{"formula": "Li4GeO4", "sg": "P-42_1c, no. 114", "xc": "a learned potential, on a structure that the potential relaxed and DFT didn't", "volume by a learned potential, on a structure that it relaxed and DFT didn't [Å³ per atom]": 9.08, "formation energy by a learned potential, on a structure that it relaxed and DFT didn't [eV per atom]": -2.200, "energy above rivals by a learned potential, on a structure that it relaxed and DFT didn't [meV per atom]": 83, "measured": "Li4GeO4 (Cmcm): volume = 9.60 Å³/atom (diffraction)"}
{"formula": "SrAlSiN3", "sg": "Cc, no. 9", "xc": "PBE", "volume [Å³/atom]": 12.5}